Calculated properties

We ran r²SCAN on rock-salt InAs [Fm-3m] and found that its C11 is 145 GPa, its C12 is 35.5 GPa and its C44 is 22.7 GPa.
When hexagonal Sc2Se [P6_3mc, No. 186] is calculated with PBEsol, the heat of formation is -1.04 eV per atom.
We ran PBEsol on hexagonal Cu2Zn4AlSi [P-6m2, No. 187] (on the lattice of Pt2Zn4AlSi) and found that its electronic density of states near the Fermi level (within about 0.2 eV) is 0.307 states/eV per atom.
When 10H-carborundum [P3m1, No. 156] is calculated with HSE06, the net spin moment is 0.00 μB per atom.
When R-3 BaSnF6(10-10) on P21/c TaON(100) is calculated with r2SCAN+rVV10 with HSE06 band edges, the valence band offset ΔEv (positive if lower in TaON) is -4.08 eV and the conduction band offset ΔEc (positive if lower in TaON) is 0.593 eV.
We ran HSE06+SOC on electrons in Sr2Cu2S3 [C2/m] and found that its Seebeck coefficient (1e+18 cm⁻³ doping, 900 K) is -617 uV/K, its Seebeck coefficient (1e+19 cm⁻³ doping, 900 K) is -419 uV/K, its Seebeck coefficient (1e+20 cm⁻³ doping, 900 K) is -227 uV/K and its Seebeck coefficient (1e+21 cm⁻³ doping, 900 K) is -71 uV/K.
When tetragonal Mn4IrPd3 [I4mm, No. 107] is calculated with r²SCAN, the highest magnetic moment on any atom is 4.10 μB, the magnetization is 0.00 T, the unsigned degree of spin polarisation at EF is 0.00 % and the energy by which FM order is favored over the best competing order is -186 meV per magnetic atom.
We ran r²SCAN on orthorhombic KAgNpS3 [Cmcm, No. 63] (remark: without LO-TO splitting) and found that its maximum zone-center phonon frequency (no LO-TO splitting) is 294 cm^-1.
When SrCuIrO5 [C2/c] is calculated with r²SCAN, the crystal density is 6.94 g/cc.
We ran r²SCAN on orthorhombic Sc3Ag9Zn2 [Immm, No. 71] and found that its plasma frequency is 4.24 eV, its square root of the mean-square Fermi velocity is 4.60 ×10⁵ m/s, its product of electrical resistivity ρ and carrier mean free path λ is 14.0 ×10⁻¹⁶ Ω m², its lowest plasma frequency ωp is 3.83 eV, its plasma frequency along the direction where it is highest is 4.80 eV and its ρλ product along the best axis is 10.3 ×10⁻¹⁶ Ω m².
When an oxygen vacancy in cubic Ba2PtZrO6 [Fm-3m, No. 225] is calculated with r2SCAN with HSE06 band edges (remark: further charges may be stable), the ε(+2/+1) − Ev is 0.45 eV, the Ec − ε(+2/+1) is 2.86 eV, the ε(+1/0) − Ev is 1.14 eV and the Ec − ε(+1/0) is 2.17 eV.
When monoclinic WNi4Cu [C2/m, No. 12] is calculated with r²SCAN, the magnetization is 0.099 T and the P(EF) is -12 %.
When rhombohedral CoMn3O8 [R-3m, No. 166] is calculated with r2SCAN+U+rVV10, the rms vibrational amplitude of cobalt in the c direction at 298 K is 0.093 Å, the root-mean-square displacement of cobalt perpendicular to the c axis at 298 K is 0.056 Å, the rms vibrational amplitude of manganese in the c direction at 298 K is 0.095 Å, the root-mean-square displacement of manganese perpendicular to the c axis at 298 K is 0.057 Å, the rms vibrational amplitude of oxygen in the c direction at 298 K is 0.094 Å and the root-mean-square displacement of oxygen perpendicular to the c axis at 298 K is 0.071 Å.
When monoclinic TaPd8Al2 [C2/m, No. 12] is calculated with r²SCAN, the number of electrons in occupied 5d states per Ta atom is 3.6, the barycentre of the filled part of the Ta 5d band referenced to the Fermi energy is -3.14 eV, the number of electrons in occupied 4d states per Pd atom is 9.3, the barycentre of the filled part of the Pd 4d band referenced to the Fermi energy is -3.21 eV, the number of electrons in occupied 3p states per Al atom is 2.1 and the barycentre of the filled part of the Al 3p band referenced to the Fermi energy is -3.83 eV.
Measurements on SrCO3 (Pnma) find a volume of 12.95 Å³/atom (diffraction). When aragonite-type strontium carbonate is calculated with r2SCANh, the average volume per atom is 12.9 Å3/atom.
We ran HSE06 on a neutral sulfur vacancy (site 2 of 4) in monoclinic Sc5S7 [C2/m, No. 12] (36-atom cell) and found that its electronic density of states near the Fermi level (within about 0.4 eV) is 0.201 states/eV per atom.
We ran r²SCAN on DyBi2O4Br [P4/mmm] (at 300 K) and found that its phonon thermal conductivity along the a axis is 9.8 W m-1 K-1, its b-axis lattice thermal conductivity is 9.8 W m-1 K-1 and its κL along c is 1.5 W m-1 K-1.
We ran HSE06 on tetragonal CuAgIn4 [P4/mmm, No. 123] and found that its average volume per atom is 22.8 Å3/atom.
When cubic IrRhCdGa [F-43m, No. 216] is calculated with PET-OMAD-S (machine-learned potential), the min. optical phonon freq. at Γ (imag. as negative) is 144.0 cm^-1.
We ran HSE06 on orthorhombic MgAlVO4 [Cmcm, No. 63] and found that its computed minimum direct band gap is 3.45 eV.
We ran r²SCAN on rhombohedral Rb4La3PuO8 [R-3m, No. 166] and found that its energy separation to the next valence band of the same spin is 0.10 eV and its magnitude of the VBM offset between spin channels is 2.94 eV.
When cubic Ti5Mn7Sn4 [P-43m, No. 215] is calculated with r²SCAN, the heat of formation is -0.24 eV per atom.
We ran HSE06 on trigonal Cr6S [P-31m, No. 162] and found that its heat of formation is 1.35 eV per atom.
We ran HSE06 on tetragonal HfWGeSi3 [P4mm, No. 99] and found that its average volume per atom is 15.0 Å3/atom.